Calculated properties

compound	symmetry	case	method	remark	result	lab value
glassy In2O3	-	point defect Ag_In	HSE06	this method missed its lab check; a learned potential made the glass; often inside a band	standard deviation over sites of the vertical charge transition level above the VBM, charge 0 to +1 0.09 eV; standard deviation over sites of the vertical charge transition level above the VBM, charge 0 to -1 0.24 eV; standard deviation over sites of the vertical charge transition level above the VBM, charge -1 to -2 0.19 eV	-
Fd-3m LuIr2(111) on P63/mmc Hf(0001)	-	-	r2SCAN+rVV10	-	separation work 5.90 J/m²; shortest film–substrate distance 2.68 Å; Φ(LuIr2) − Φ(Hf) 0.880 eV	-
BaGa4Se7 (BGSe)	No. 7	geometry from r2SCAN plus rVV10 nonlocal correlation	G₀W₀@r2SCAN	-	calculated Eg (direct) 3.08 eV	band gap 2.64 eV
RbFe(SeO3)(SeO4)	R-3m	-	r2SCAN+U	-	separation of the two highest valence bands in the VBM spin channel 0.00 eV	-
BaSrGe	Pnma	holes	r2SCAN + SOC	The undoped crystal's own electrons and holes change the coefficient by 10 μV/K or more up to 10¹⁸ per cm³ at 300 K, up to 10¹⁹ at 600 K and up to 10²⁰ at 900 K, and the second set's often at heavier doping and lower temperature too. Those values, of which some even have their sign reversed, hang on the gap, and on giving electrons and holes the same relaxation time. r2SCAN usually makes a gap too narrow. HSE06 gives these bands a gap of 0.36 eV	300 K Seebeck coefficient when doped to 1e+18 carriers per cubic centimeter 363 uV/K; 300 K Seebeck coefficient when doped to 1e+19 carriers per cubic centimeter 196 uV/K; 300 K Seebeck coefficient when doped to 1e+20 carriers per cubic centimeter 64 uV/K	-
rhombohedral KIO3	R3m	-	r²SCAN	-	mean atomic volume 17.9 Å^3/atom	KIO3 (P1): volume 17.76 Å³/atom (diffraction)
Ba2YTaO6	C2/m	-	WC	-	frequency of the lowest Γ-point optical mode (negative values denote imaginary frequencies) 29.35 cm-1	-
glassy antimony-selenium (6 at.% Sb and 94 at.% Se)	-	-	r2SCAN+rVV10	a learned potential made the glass	harmonic phonon specific heat at 100 K 0.226 J g⁻¹ K⁻¹; harmonic phonon specific heat at 150 K 0.262 J g⁻¹ K⁻¹; harmonic phonon specific heat at 200 K 0.279 J g⁻¹ K⁻¹; harmonic phonon specific heat at 250 K 0.288 J g⁻¹ K⁻¹; harmonic phonon specific heat at 300 K 0.293 J g⁻¹ K⁻¹; harmonic phonon specific heat at 400 K 0.299 J g⁻¹ K⁻¹	-
Al2Se3 (aluminum selenide)	No. 9	at 300 kelvin	r2SCAN+rVV10	-	frequency at which the normalised accumulated lattice thermal conductivity reaches 50% 43 cm-1; frequency at which the normalised accumulated lattice thermal conductivity reaches 90% 101 cm-1	-
Sc4SnAsTe2	No. 10	in the Sc4GeAsTe2 lattice	r²SCAN	-	calculated electronic band gap 0.00 eV	-
film of tetragonal ZrO2(001) on monoclinic HfZrO4(001) [ferroelectric hafnia (100)]	-	-	r2SCAN+rVV10 with HSE06 band edges	-	hole barrier from ZrO2 into HfZrO4 -0.301 eV; electron barrier from HfZrO4 into ZrO2 -0.329 eV	-
BaAu12Al6	No. 166	-	r²SCAN	-	shortest Au–Al bond length 2.61 Å; shortest Ba–Au bond length 3.30 Å	-
C6H5AgN2O2S	P21/c	-	r2SCAN+rVV10	-	calculated monolayer energy gap 2.47 eV; calculated minimum vertical band gap of the free-standing layer 2.49 eV	-
YRhBC	P4/nmm	-	r²SCAN	-	Fermi-level DOS projected onto Y 4d orbitals (per eV per Y atom) 0.17; Fermi-level DOS projected onto Rh 4d orbitals (per eV per Rh atom) 0.68; Fermi-level DOS projected onto B 2p orbitals (per eV per B atom) 0.11; Fermi-level DOS projected onto C 2p orbitals (per eV per C atom) 0.36	-
NbSe (niobium monoselenide)	No. 194	-	HISS	-	density of states within about 0.2 eV of the Fermi energy 0.561 states/eV per atom; mean carrier speed at the Fermi energy 6.433 10⁵ m/s	-
Cs2RhOCl5	No. 63	-	r2SCAN+rVV10	-	occupation n_5p per Cs atom 6.0; centre of gravity of the occupied Cs 5p states with respect to the top of the valence band -6.00 eV; occupation n_4d per Rh atom 7.1; centre of gravity of the occupied Rh 4d states with respect to the top of the valence band -3.13 eV; occupation n_2p per O atom 4.4; centre of gravity of the occupied O 2p states with respect to the top of the valence band -3.21 eV	-